First-principles data

compound & space group & system & measured & functional & remark & result \\
\hline
Cs4K3LiBr8 & R-3m, No. 166 & - & - & r2SCAN+rVV10 & - & density of states effective mass for electrons 0.40 mₑ; Nc at 300 K 6.2e+18 cm^-3; energy offset of the second conduction band from the first 0.52 eV; mh* 4.1 mₑ; hole density-of-states effective mass 4.2 mₑ; effective density of states for holes at T = 300 K 2.1e+20 cm^-3 \\
Ni7Ge & P-6m2, No. 187 & biaxially strained by +3.6% in the (0001) plane, cell otherwise fixed & - & HSE06 & doubtful: the cell isn't fully relaxed & net magnetization 0.7 μB/atom \\
Hg2BeTe3 & Cmc21 & Be vacancy, in the growth that favours it most & - & r2SCAN+rVV10 with HSE06 band edges & further charges may be stable & formation energy for EF in the middle of the band gap 0.22 eV \\
CeOSe & P4/nmm, No. 129 & - & - & r²SCAN & - & energy above the hull (EAH) 0.0 meV atom⁻¹; cohesive energy 5.98 eV per atom; ρ 7.17 g/cm3 \\
C_Ge or C_Si at the Ge/Si0.25Ge0.75(001) heterointerface & - & 1.59·10¹⁴ at./cm² & - & r²SCAN & the alloy is an ordered stand-in & impurity segregation energy (interface minus bulk Si0.25Ge0.75) -0.02 eV; solute segregation energy ΔE_seg referenced to a bulk-like site in Ge -0.13 eV; partition energy ΔE (in Ge − in Si0.25Ge0.75) 0.11 eV; change in the band offsets of Ge relative to Si0.25Ge0.75 -0.01 eV \\
dolomite CaMg(CO3)2 & R-3, No. 148 & element: O, temperature: 1200, vacancies: 2 & - & PET-MAD corrected by r2SCAN+U, by classical dynamics & - & log10 of the O tracer diffusion coefficient (or its upper bound) at 1200 K with 2% O vacancies, from MD with a DFT-corrected potential -6.79 cm²/s; log₁₀ σ_O (ionic, 1200 K, 2% of O sites vacant, value or upper limit) -1.46 log₁₀ of S/cm; Arrhenius activation energy of oxygen diffusivity with 2% of oxygen sites unoccupied from MD simulations using a DFT-corrected machine-learning potential 0.58 eV \\
4H-SiC–Hf0.9Er0.1O1.95 interface & - & - & - & dielectric-dependent PBE0 & a learned potential made the glass; 4f levels left out & calculated gate dielectric bandgap 6.081 eV \\
LiTl2USe4 & P2/m, No. 10 & - & - & r2SCAN+rVV10 & - & net magnetization 0.0 μB/atom \\
In–Mg–Ge–Zn–O glass (26.5 at.% In, 5.7 at.% Mg, 5.3 at.% Ge, 3.3 at.% Zn and 59.3 at.% O) & - & - & - & r²SCAN & a learned potential made the glass & static k value 14.434 \\
Ir5Zn3 & P-6m2, No. 187 & spin polarisation off & - & r²SCAN & - & ΔHf -0.1 eV per atom \\
alpha-SrAl2O4 & - & - & band gap = 6.5 eV & HSE06 & - & calculated minimum direct band gap 6.04 eV; bandgap calculated with spin–orbit coupling (SOC) 5.95 eV \\
cubic Sc2O3 & - & vacancy–Si complex (V_Sc–Si_Sc) & - & r²SCAN & - & (−2/−4) CTL above the VBM 4.84 eV \\
MoOBr2 & C2/m, No. 12 & biaxially strained by +3.6% in the (100) plane, cell otherwise fixed & - & PBEsol+DMFT & - & calculated Eg 0.0 eV \\
SrPtAl9 & P63/mmc, No. 194 & - & - & r²SCAN & - & Pt–Al nearest-neighbor distance 2.57 Å; Sr–Al nearest-neighbor distance 3.40 Å \\
Y6WS12 & R-3, No. 148 & - & - & r2SCAN+rVV10 & doubtful: it includes the strain energy of another functional's geometry & ΔHf -2.0 eV per atom \\
Tl3LaTm2Se6 & C2/m, No. 12 & - & - & r2SCAN+rVV10 & 4f levels left out & energy above the hull (EAH) 8 meV atom⁻¹; ρ 7.46 g/cm3; formation energy with SOC -1.572 eV per atom \\